DFT-PBEsol gives Ru<sub>2</sub>RhNi<sub>2</sub>Ga<sub>5</sub> [R-3m] ([0001] axis strained uniaxially by +1%) a DOS within ~0.2 eV of E<sub>F</sub> of 0.422 states/eV per atom, an energy relative to the unstrained structure of 0.803 meV atom⁻¹ and a uniaxial stress (+ tensile, − compressive) of 2.169 GPa. MVS predicts that LaCdSi [P6<sub>3</sub>/mmc] has a DOS within ~0.2 eV of E<sub>F</sub> of 0.803 states/eV per atom. WC predicts that Zn2Si [P-3m1] (on the lattice of Zn2Ga) has a DOS within ~0.2 eV of E<sub>F</sub> of 0.327 states/eV per atom and a Fermi velocity averaged over the Fermi surface of 11.71 10⁵ m/s. hybrid DFT (HSE06) predicts that SrAgO<sub>2</sub> [P4/mmm] has a DOS within ~0.2 eV of E<sub>F</sub> of 0.127 states/eV per atom. HSE12 predicts that NiSe<sub>2</sub> [C2/m] has a DOS within ~0.2 eV of E<sub>F</sub> of 0.365 states/eV per atom. hybrid DFT (HSE06) gives the Hf<sub>2</sub>Ti<sub>2</sub>N<sub>3</sub>(001) surface [C2/m] (10.1 Å thick layer) a DOS within ~0.2 eV of E<sub>F</sub> of 0.280 states/eV per atom. TM predicts that MgCo<sub>2</sub>BiO<sub>6</sub> [R3] (pressurized to 12 GPa) has a DOS within ~0.2 eV of E<sub>F</sub> of 0.357 states/eV per atom. r²SCAN+rVV10 predicts that InCuO [Cmme] has a DOS within ~0.2 eV of E<sub>F</sub> of 0.114 states/eV per atom. vdW-DF2 gives Au6AgAl2 [Fmmm] a DOS within ~0.2 eV of E<sub>F</sub> of 0.254 states/eV per atom. WC gives GeBi<sub>2</sub>Se<sub>2</sub>Te<sub>2</sub> [R-3m] a DOS within ~0.2 eV of E<sub>F</sub> of 0.418 states/eV per atom. DFT (r2SCAN) predicts that Ti<sub>3</sub>Sn [Pm-3m] (-1.2% (110) biaxial strain) has a DOS within ~0.2 eV of E<sub>F</sub> of 1.210 states/eV per atom, an energy relative to the unstrained structure of 4.153 meV atom⁻¹ and a mean biaxial stress (tension positive) of -3.111 GPa. DFT-PBEsol gives Nb<sub>5</sub>Mo<sub>3</sub> [P4/mmm] (pressurized to 6 GPa) a DOS within ~0.2 eV of E<sub>F</sub> of 0.688 states/eV per atom. DFT (LDA) gives Ta<sub>2</sub>Nb<sub>4</sub>C<sub>3</sub> [P3m1] a DOS within ~0.2 eV of E<sub>F</sub> of 0.350 states/eV per atom. DFT (LDA) predicts that TiAgAl<sub>3</sub> [P3m1] (pressurized to 20 GPa) has a DOS within ~0.2 eV of E<sub>F</sub> of 0.572 states/eV per atom. DFT (LDA) predicts that Cr3Pt5 [P4/mmm] (on the lattice of V3Pt5) has a DOS within ~0.2 eV of E<sub>F</sub> of 1.183 states/eV per atom, a spin polarisation in the vicinity of the Fermi level of 5.07 % and a maximum atom-resolved spin moment of 0.320 μB. DFT (r2SCAN) predicts that NbRh<sub>5</sub> [Cmmm] (ε<sub>biax</sub> = +2.4% in the (001) plane, all other strains zero) has a DOS within ~0.2 eV of E<sub>F</sub> of 0.827 states/eV per atom, an energy relative to the unstrained structure of 29.57 meV atom⁻¹ and a mean biaxial stress (tension positive) of 12.88 GPa. DFT (LDA) predicts that the YGa<sub>3</sub>Al<sub>2</sub>(10-10) surface [P-3m1] (15.7 Å thick layer) has a DOS within ~0.2 eV of E<sub>F</sub> of 0.355 states/eV per atom. DFT-PBEsol gives Co<sub>2</sub>B [I4/mcm] (+1% uniaxial deformation along [110], cell otherwise fixed) a DOS within ~0.2 eV of E<sub>F</sub> of 1.069 states/eV per atom, a spin polarisation in the vicinity of the Fermi level of -49.82 %, a maximum atom-resolved spin moment of 0.982 μB, an energy relative to the unstrained structure of 1.252 meV atom⁻¹ and a uniaxial stress (+ tensile, − compressive) of 4.452 GPa. As measured, unstrained Co2B (tetragonal CuAl2-type, I4/mcm) has an ordered moment of 0.8 μB (for Co). hybrid DFT (HSE06) gives MgHg<sub>8</sub> [I4/mmm] a DOS within ~0.2 eV of E<sub>F</sub> of 0.297 states/eV per atom. DFT (r2SCAN) gives the (101) surface of Ru4CuAl5 [P4/m] (11.0 Å film) a DOS within ~0.2 eV of E<sub>F</sub> of 0.384 states/eV per atom. MS2 gives ZnTaPt<sub>2</sub> [Pmm2] a DOS within ~0.2 eV of E<sub>F</sub> of 0.556 states/eV per atom and a Fermi velocity averaged over the Fermi surface of 4.691 10⁵ m/s. hybrid DFT (HSE06) gives Ag<sub>7</sub>Pt [Fm-3m] (same cell size and shape as Rh<sub>7</sub>Pt) a DOS within ~0.2 eV of E<sub>F</sub> of 0.168 states/eV per atom. hybrid DFT (HSE06) predicts that the NiZn<sub>2</sub>Al<sub>6</sub>(10-10) surface [P-62m] (11.9 Å thick layer) has a DOS within ~0.2 eV of E<sub>F</sub> of 0.272 states/eV per atom. hybrid DFT (HSE06) predicts that IrCu<sub>2</sub>Al [I4/mmm] has a DOS within ~0.2 eV of E<sub>F</sub> of 0.363 states/eV per atom and a Fermi velocity averaged over the Fermi surface of 7.289 10⁵ m/s.